crystal & space group & functional & remark & result & measured \\
\hline
Sc2Hf6Zr & No. 12 & DFT-r2SCAN & - & formation energy relative to the convex hull 40 meV per atom; atomization energy per atom 5.74 eV atom⁻¹; density of states at the Fermi level 0.82 per eV per atom; bare linear specific-heat coefficient γb 17.46 mJ/(mol K²); density 10.09 g/cc; formation enthalpy with spin-orbit coupling 0.027 eV atom⁻¹ & - \\
YPd5Ga & No. 123 & DFT-r2SCAN & - & formation energy relative to the convex hull 50 meV per atom; atomization energy per atom 4.65 eV atom⁻¹; density of states at the Fermi level 0.29 per eV per atom; bare linear specific-heat coefficient γb 4.83 mJ/(mol K²); density 9.73 g/cc & - \\
PdBi2 & No. 225 & r²SCAN+rVV10 & - & formation energy relative to the convex hull 0.0 meV per atom; atomization energy per atom 3.40 eV atom⁻¹; density of states at the Fermi level 0.34 per eV per atom; bare linear specific-heat coefficient γb 2.40 mJ/(mol K²); density 11.22 g/cc; formation enthalpy with spin-orbit coupling -0.167 eV atom⁻¹ & PdBi2 (I4/mmm): Sommerfeld coefficient 7.38 mJ/(mol K²) (at a low temperature, by relaxation calorimetry, on a single crystal); PdBi2 (α, C2/m): density 11.65 g/cm³ (X-ray density) \\
Sr6Ag2N & P21/c & DFT-r2SCAN & - & formation energy relative to the convex hull 11 meV per atom; atomization energy per atom 2.71 eV atom⁻¹; density of states at the Fermi level 0.59 per eV per atom; bare linear specific-heat coefficient γb 12.42 mJ/(mol K²); density 3.96 g/cc & - \\
NbNi4Al3 & No. 166 & DFT-r2SCAN & - & formation energy relative to the convex hull 54 meV per atom; atomization energy per atom 5.00 eV atom⁻¹; density of states at the Fermi level 0.58 per eV per atom; bare linear specific-heat coefficient γb 11.04 mJ/(mol K²); density 6.77 g/cc & - \\
LaYCo4B4 & No. 123 & DFT-r2SCAN & - & formation energy relative to the convex hull 1 meV per atom; atomization energy per atom 5.65 eV atom⁻¹; density of states at the Fermi level 0.39 per eV per atom; bare linear specific-heat coefficient γb 9.2 mJ/(mol K²); density 6.75 g/cc & - \\
TiTa5Nb4 & No. 12 & DFT-r2SCAN & - & formation energy relative to the convex hull 25 meV per atom; atomization energy per atom 7.00 eV atom⁻¹; density of states at the Fermi level 1.42 per eV per atom; bare linear specific-heat coefficient γb 33.4 mJ/(mol K²); density 12.26 g/cc; formation enthalpy with spin-orbit coupling 0.016 eV atom⁻¹ & - \\
TiNiAu2 & No. 59 & DFT-r2SCAN & - & formation energy relative to the convex hull 72 meV per atom; atomization energy per atom 4.38 eV atom⁻¹; density of states at the Fermi level 0.48 per eV per atom; bare linear specific-heat coefficient γb 4.52 mJ/(mol K²); density 13.79 g/cc; formation enthalpy with spin-orbit coupling -0.369 eV atom⁻¹ & - \\
Ti6InC & R-3 & DFT-r2SCAN & - & formation energy relative to the convex hull 80 meV per atom; atomization energy per atom 5.09 eV atom⁻¹; density of states at the Fermi level 0.70 per eV per atom; bare linear specific-heat coefficient γb 13.12 mJ/(mol K²); density 5.26 g/cc & - \\
Sc4MgRh2Pd & R-3m & DFT-r2SCAN & - & formation energy relative to the convex hull 50 meV per atom; atomization energy per atom 4.84 eV atom⁻¹; density of states at the Fermi level 0.62 per eV per atom; bare linear specific-heat coefficient γb 11.68 mJ/(mol K²); density 5.95 g/cc & - \\
LiAg2CdCl6 & No. 146 & DFT-r2SCAN & - & formation energy relative to the convex hull 31 meV per atom; atomization energy per atom 2.72 eV atom⁻¹; density of states at the Fermi level 0.53 per eV per atom; bare linear specific-heat coefficient γb 12.4 mJ/(mol K²); density 4.02 g/cc & - \\
Sr2Mg5Ga3 & No. 36 & DFT-r2SCAN & - & formation energy relative to the convex hull 42 meV per atom; atomization energy per atom 2.34 eV atom⁻¹; density of states at the Fermi level 0.41 per eV per atom; bare linear specific-heat coefficient γb 9.7 mJ/(mol K²); density 3.42 g/cc & - \\
ErAu2 & No. 139 & DFT-r2SCAN & 4f levels left out & formation energy relative to the convex hull 0.0 meV per atom; density of states at the Fermi level 0.32 per eV per atom; bare linear specific-heat coefficient γb 2.28 mJ/(mol K²); density 15.36 g/cc; formation enthalpy with spin-orbit coupling -0.963 eV atom⁻¹ & - \\
CrCo2 & No. 63 & DFT-r2SCAN & - & formation energy relative to the convex hull 242 meV per atom; atomization energy per atom 4.07 eV atom⁻¹; density of states at the Fermi level 0.66 per eV per atom; bare linear specific-heat coefficient γb 4.68 mJ/(mol K²); density 8.50 g/cc & - \\
Y3Te2Se & No. 139 & r²SCAN+rVV10 & - & formation energy relative to the convex hull 69 meV per atom; atomization energy per atom 5.15 eV atom⁻¹; density of states at the Fermi level 0.51 per eV per atom; bare linear specific-heat coefficient γb 7.20 mJ/(mol K²); density 6.09 g/cc; formation enthalpy with spin-orbit coupling -1.684 eV atom⁻¹ & - \\
Ba4Bi2N & No. 139 & r²SCAN+rVV10 & - & formation energy relative to the convex hull 86 meV per atom; atomization energy per atom 3.71 eV atom⁻¹; density of states at the Fermi level 0.45 per eV per atom; bare linear specific-heat coefficient γb 7.42 mJ/(mol K²); density 6.24 g/cc; formation enthalpy with spin-orbit coupling -1.028 eV atom⁻¹ & - \\